First-principles data

r2SCAN+rVV10 gives rhombohedral RbLuO$_{2}$ (10$\bar{1}$4) covered by β-BaCu$_{4}$S$_{3}$ (010) a work of separation of 0.75 J/m², a shortest distance across of 2.47 Å and an interface dipole of 0.30 eV. SevenNet-0 (machine-learned potential) gives Ag on the Pd site ($\mathrm{Ag_{Pd}}$) (4-fold site) in yttrium palladium zinc silicide Y$_{2}$Pd$_{3}$ZnSi$_{4}$ in P$\bar{4}$m2 (substituted fraction x = 1/12) a substitution energy of 1.34 eV. r2SCAN gives HfTi2Ni4Sb4 in I-42m (at 600 K) a lattice thermal conductivity (a) of 4.3 W/(m K), a lattice thermal conductivity (b) of 4.3 W/(m K) and a lattice thermal conductivity (c) of 4.3 W/(m K). r2SCAN gives the 155Gd Mössbauer effect in GdMoO$_{4}$Cl in C2/m an isomer shift against a source in SmPd3 (Gd) of 0.59 mm/s, a quadrupole coupling (Gd) of 2.94 mm/s, a field gradient Vzz (Gd) of 6.67 ×10²¹ V/m² and a field gradient's asymmetry (Gd) of 0.45. r2SCANh gives Cu$_{2}$SiSe$_{3}$ in Cc an electronic permittivity of 8.55, a lowest optical vibration at Γ of 53 cm⁻¹ and a highest vibration at Γ, with the longitudinal shift of 462 cm⁻¹. r2SCAN predicts that CaLa$_{4}$Si$_{3}$O$_{13}$ in P6$_{3}$ (remark: signs depend on the cell's orientation) has a second-harmonic coefficient (d33) of -0.92 pm/V and a second-harmonic coefficient (d31) of 0.49 pm/V. r2SCAN gives the hafnium zirconium nitride HfZr$_{2}$N in Cmc2$_{1}$ an electrons outside the atoms per formula unit of 0.10. HSE06 gives yttrium monocarbide in Cmcm (lattice fixed to that of YB) a lowest optical phonon at the zone centre (negative if imaginary) of -615.1 cm⁻¹. r2SCAN gives Y2Zn3Ga4Al in P-4m2 a unscreened plasma energy of free electrons of 4.41 eV, a least unscreened plasma energy over polarisations of 3.31 eV, a lowest plasmon of 14.15 eV, a sunlight absorbed by an opaque piece of 40 %, a daylight through a 10 nm film of 15 % and a width of hyperbolic range of 0.00 eV. DD-RSH-CAM predicts that a Sr-on-Sc antisite defect ($\mathrm{Sr_{Sc}}$) in Sr$_{2}$Sc$_{2}$(B$_{2}$O$_{5}$)(BO$_{3}$)$_{2}$ in P$\bar{1}$ (remark: further charges may be stable) has a transition level above valence band (0/-1) of 2.32 eV and a transition level below conduction band (0/-1) of 6.38 eV. r2SCAN+U predicts that CsV(SO$_{4}$)$_{2}$ in P$\bar{3}$ (temperature: 300 K) has a lattice thermal conductivity of 1.9 W/(m K) and an isochoric heat capacity of 1.78 MJ/(m³ K). r2SCAN+U predicts that Al2CrO5 in C2/c has a quadrupole coupling size (Cr) of 30.8 MHz and a highest NQR line (Cr) of 16.5 MHz. r2SCAN+rVV10 gives Ba2Bi3 in Immm a volume of 38.6 Å³/atom. Experiment gives it a volume of 38.43 Å³/atom (293 K, diffraction). r2SCAN gives the europium osmium boride Eu$_{2}$Os$_{3}$B$_{5}$ in C2 (remark: metallic, and in good metals electrons carry most of the heat) a bulk over shear modulus of 2.25, a longitudinal sound speed of 4.92 km/s, a transverse sound speed of 2.60 km/s, a mean sound speed of 2.91 km/s, a Debye temperature of 357 K and a minimum lattice thermal conductivity of 0.96 W/(m K). r2SCAN predicts that the Mg-Ir-Cu compound Mg$_{4}$IrCu in I422 has a volume of 18.0 Å³/atom. r2SCAN+rVV10 gives GeAs$_{2}$Te$_{4}$ in R$\bar{3}$m a volume of 27.5 Å³/atom. r2SCAN+U+rVV10 predicts that the thallium copper scandium bromide TlCuScBr$_{6}$ in C2 has a mean Bader charge (Tl) of 0.73 e, a mean Bader charge (Cu) of 0.83 e, a mean Bader charge (Sc) of 1.92 e and a mean Bader charge (Br) of -0.58 e. r2SCAN gives the scandium bismuth phosphide Sc$_{4}$BiP$_{3}$ in P6$_{3}$/mmc an absorption of a small sphere in water (400 to 700 nm) of 14 μm²/μm³ and an absorption of a small sphere in water (700 to 1350 nm) of 7.6 μm²/μm³. r2SCAN+rVV10 gives the cesium potassium silver antimonide Cs$_{3}$K$_{2}$AgSb$_{2}$ in R$\bar{3}$m a mean electron mass of 0.23 m_e. r2SCAN+rVV10 gives RbPuTeCl2 in Cmcm a sizes of spin moments (with spin-orbit coupling, Pu) of 4.47 μB and a net spin moment (with spin-orbit coupling) of 4.84 μB per formula unit. r2SCAN gives the zinc indium titanium oxide ZnIn$_{2}$TiO$_{6}$ in R3 an electrons per atom (filled shells, Zn 3d) of 9.9, a band centre from the valence band top (filled shells, Zn 3d) of -4.28 eV, an electrons per atom (filled shells, In 5s) of 0.5, a band centre from the valence band top (filled shells, In 5s) of -4.97 eV, an electrons per atom (filled shells, In 5p) of 0.7 and a band centre from the valence band top (filled shells, In 5p) of -3.38 eV. r2SCAN gives the Th-Al compound ThAl$_{2}$ in P6/mmm a mean energy of a set of vacancies of 2.35 eV. r2SCAN predicts that the calcium gallium niobium oxide Ca$_{2}$GaNbO$_{6}$ in C2/m has a strongest infrared line of 264 cm-1, a strongest infrared line's intensity of 1810 km/mol, a total infrared intensity of 11681 km/mol and a highest polar longitudinal frequency of 788 cm-1. r2SCAN gives the tin niobium sulfide SnNbS$_{2}$ in P6$_{3}$/mmc a plasma energy of 4.3 eV, a root mean square Fermi speed of 0.75 ×10⁶ m/s, a coupling weighted logarithmic mean phonon energy of 11 meV, a coupling weighted root mean square phonon energy of 18 meV, a lambda times mean square phonon energy of 170 meV² and a phonon energy below which half of lambda lies of 10 meV.